DFT results

DFT (r2SCAN) run on tetragonal Mn4CoRu3 [P4/mmm] finished: reflectivity (450 nm) = 56 %, reflectivity (550 nm) = 56 %, reflectivity (633 nm) = 55 %, reflectivity (650 nm) = 55 %
DFT (r2SCAN) run on hexagonal HfTiSbAs [P-6m2] finished: CIE 1976 lightness = 74, CIE 1976 a* coordinate = -1, CIE b* = 1, chroma C* = 1
hybrid DFT (HSE06) run on orthorhombic CuO [Cccm] finished: average volume per atom = 10 Å^3/atom [measured: CuO (C2/c): volume = 10.13 Å³/atom (diffraction)]
r2SCAN+rVV10 run on cubic iridium(100) on tetragonal lanthanum oxychloride (001) finished: shortest distance across the interface = 2.38 Å, interface dipole barrier = 1.01 eV